DFT results

r2SCAN meta-GGA gives CuTaO3F (P-1) (at 300 K) a median free path (heat carriers) of 42 nm, a median speed (heat carriers) of 2.7 km/s and a median lifetime (heat carriers) of 14 ps. WC gives a neutral Sn-on-Li antisite in LiSnAs (R-3m) (24-atom cell, from the pure elements) (remark: doubtful: it includes the strain energy of another functional's geometry) a formation energy of 1.90 eV. r2SCAN+rVV10 predicts that monoclinic Ba6BiSe2Br3 (C2/m) has a mean Bader charge (Ba) of 1.29 e, a mean Bader charge (Bi) of -1.85 e, a mean Bader charge (Se) of -1.54 e and a mean Bader charge (Br) of -0.94 e. r2SCAN meta-GGA predicts that orthorhombic Y3Zn3Ga (Imm2) has a shear modulus of 39.0 GPa, a Young's modulus of 98.2 GPa, a Poisson ratio of 0.26, a density of 5.72 g/cm³, a hydrostatic bulk modulus of 66.2 GPa and a universal anisotropy index of 0.89. r2SCAN meta-GGA gives Ca2PdAs2 (C2/m) a wavelength (dip in reflectance) of 430 nm and a reflectance (dip in reflectance) of 38 %. r2SCAN+U gives monoclinic NiSnSi2O7 (C2) (temperature: 300) (remark: without scattering by spins) a lattice thermal conductivity in its best direction at 300 K by the Boltzmann equation in r2SCAN+U of 3.83 W/(m K), a mean lattice thermal conductivity with one isotope of each element at 300 K by the Boltzmann equation in r2SCAN+U of 3.25 W/(m K), a lattice thermal conductivity along a at 300 K by the Boltzmann equation in r2SCAN+U of 2.86 W/(m K), a lattice thermal conductivity along b at 300 K by the Boltzmann equation in r2SCAN+U of 3.00 W/(m K) and a lattice thermal conductivity along c at 300 K by the Boltzmann equation in r2SCAN+U of 3.74 W/(m K). r2SCAN meta-GGA predicts that Hf6NbSn2 (P-62m) has an interband ε2 (0.5 eV) of 76, an interband ε2 (0.75 eV) of 49, an interband ε2 (1 eV) of 43, an interband ε2 (1.25 eV) of 35, an interband ε2 (1.5 eV) of 28 and an interband ε2 (2 eV) of 23. r2SCAN meta-GGA predicts that orthorhombic BaGa2O4 (110) (Cmc21) (terminated by GaO2 over Ba) has an outer atoms move out from slab middle (Ga) of -0.03 Å. r2SCAN meta-GGA gives BaIrGe2 (R-3m) a lowest optical phonon at the zone centre (negative if imaginary) of 48.12 cm⁻¹. r2SCAN meta-GGA gives tetragonal V5CrPd2 (P-4m2) (remark: doubtful) a largest spin moment on one atom of 2.562 μB. r2SCAN+U shifted to the HSE06 gap gives triclinic Mn3Fe2V(PO4)6 (P1) a refractive index at 589 nm (at 7° from b) of 2.02, a refractive index at 589 nm (at 7° from a) of 2.07 and a refractive index at 589 nm (nearly perpendicular to the ab plane) of 2.16. r2SCAN shifted to the HSE06 gap gives orthorhombic KNiPaS3 (Cmcm) a refractive index at long wavelengths of 2.82, an electronic permittivity of 7.93, a refractive index at 589 nm of 3.57, a birefringence at long wavelengths of 0.808, a birefringence at 589 nm of 1.562 and an onset of direct absorption at 1 per μm of 1.60 eV. r2SCAN + SOC gives conduction electrons in tetragonal ordered BeSn0.5Ge0.5As2 (I-4) (remark: The undoped crystal's own electrons and holes change the coefficient by 10 μV/K or more up to 10¹⁸ per cm³ at 900 K, and the second set's often at heavier doping and lower temperature too. Those values hang on the gap, and on giving electrons and holes the same relaxation time. r2SCAN usually makes a gap too narrow. HSE06 gives these bands a gap of 1.19 eV) a Seebeck coefficient at 900 K (doping 1e+18 per cm³) of -501 μV/K, a Seebeck coefficient at 900 K (doping 1e+19 per cm³) of -444 μV/K, a Seebeck coefficient at 900 K (doping 1e+20 per cm³) of -258 μV/K and a Seebeck coefficient at 900 K (doping 1e+21 per cm³) of -124 μV/K. r2SCAN meta-GGA gives monoclinic Sc6HfZr5 (C2/m) an interband ε2 (3 eV) of 13 and an interband ε2 (5 eV) of 5.3. HSE06 hybrid DFT gives a vacancy of Zr next to interstitial H in HfZrO4 (Pc) (an ordered alloy) (remark: the host may rearrange around v_Zr–H_i(+2); a lower state of v_Zr–H_i(+2) may be missing; the host may rearrange around v_Zr–H_i(+1)) a transition level above valence band (+2/+1) of 0.61 eV and a transition level below conduction band (+2/+1) of 4.97 eV. PBE0 gives S on O's site next to W on Hf's site in monoclinic HfO2 (P21/c) (remark: S_O–W_Hf(+6) may not be converged; the host may rearrange around S_O–W_Hf(+6); a level of S_O–W_Hf may be missing) a binding energy (positive if they attract) (S_O(+4) + W_Hf(+2) → S_O–W_Hf(+6)) of -1.33 eV. r2SCAN meta-GGA predicts that D019 MoRh3 (10-11) (P63/mmc) (terminated by MoRh over 2 Rh) has an outer atoms move out from slab middle (Mo) of -0.25 Å and an outer atoms move out from slab middle (Rh) of -0.11 Å. DFT (PBEsol) predicts that monoclinic ordered Mg0.5Cd0.5Se0.5Te0.5 (Cc) has a hole mass (harmonic mean over directions) of 0.304 m_e, a shear modulus (Hill average) of 13.79 GPa, a Young's modulus (Hill average) of 37.42 GPa, a Poisson's ratio (Hill average) of 0.357, a longitudinal speed of sound in a polycrystal of 3.624 km/s and a transverse speed of sound in a polycrystal of 1.711 km/s. r2SCAN+rVV10 gives triclinic C3H14AgClN6OS3 (P-1) a volume of 10.8 Å³/atom. As measured, it has a volume of 11.14 Å³/atom (100 K, diffraction). r2SCAN meta-GGA gives Na2PbHf3O8 (R3m) an energy above hull of 85 meV/atom, a cohesive energy of 6.28 eV/atom, a density of 7.30 g/cm³ and a formation energy with spin-orbit coupling of -2.921 eV/atom. r2SCAN+rVV10 predicts that BiScSe3 (P21/m) has an elastic constant (C11) of 71.3 GPa, an elastic constant (C12) of 25.4 GPa, an elastic constant (C13) of 25.2 GPa, an elastic constant (C22) of 87.9 GPa, an elastic constant (C23) of 21.9 GPa and an elastic constant (C33) of 66.3 GPa. r2SCAN with independent particles and r2SCANh's gap, where absorption reaches 1 per μm predicts that orthorhombic Ba3Ta2O5N2 (Cmc21) (gap: own, wavelength: 589, thickness: 500) has a photon energy at which absorption reaches 1 per μm of 2.52 eV. r2SCAN and HSE06 predicts that α-MnS has a highest polar longitudinal frequency of 318 cm-1. r2SCAN+rVV10 gives orthorhombic Ca7As3N2 (Cmmm) a states at the Fermi level per eV per atom of its element (Ca 3d) of 0.12, a states at the Fermi level per eV per atom of its element (As 4s) of 0.025, a states at the Fermi level per eV per atom of its element (As 4p) of 0.98 and a states at the Fermi level per eV per atom of its element (N 2p) of 0.31. r2SCAN meta-GGA gives orthorhombic YPSe (Pnma) a states at the Fermi level of 0.007 per eV per atom. HSE06 hybrid DFT gives monoclinic Cs3Ca2PaS6 (C2/m) a calculated band gap of 3.48 eV. r2SCAN+rVV10 gives Pb2HgO2(SO4) (P-1) a field gradient Vzz (S) of -0.35 ×10²¹ V/m², a field gradient's asymmetry (S) of 0.36, a quadrupole coupling size (S) of 0.584 MHz and a highest NQR line (S) of 0.298 MHz. r2SCAN0 gives monoclinic ordered Y3Sc0.5Ga0.5N4 (P2/m) a calculated band gap of 2.31 eV. r2SCAN+rVV10 gives triclinic C12H4Sb2Se2 (P-1) a formation energy of 0.44 eV/atom. r2SCAN meta-GGA predicts that tetragonal BaZrO3 (I4/mcm) (applied [110]–[001] shear of +4.5%) has a lowest optical phonon at the zone centre (negative if imaginary) of 41.01 cm⁻¹, a mean electronic relative permittivity of 4.496 and a long-wavelength refractive index (mean over directions) of 2.120. Measurements on unstrained BaZrO3 (Pm-3m) find an electronic permittivity of 4. PET-MAD-S 1.6 (machine-learned potential) gives orthorhombic AgCuIn2Bi2 (F222) a formation energy of 0.10 eV/atom. HSE06 hybrid DFT gives trigonal Be3Hg2Zn3S8 (P3m1) a density of 4.792 g/cm³, a mean distance to the nearest neighbour of 2.232 Å, a lattice constant a of 3.745 Å, a lattice constant c of 25.12 Å and a mean distance from the Be site to its 4 nearest neighbours of 2.204 Å.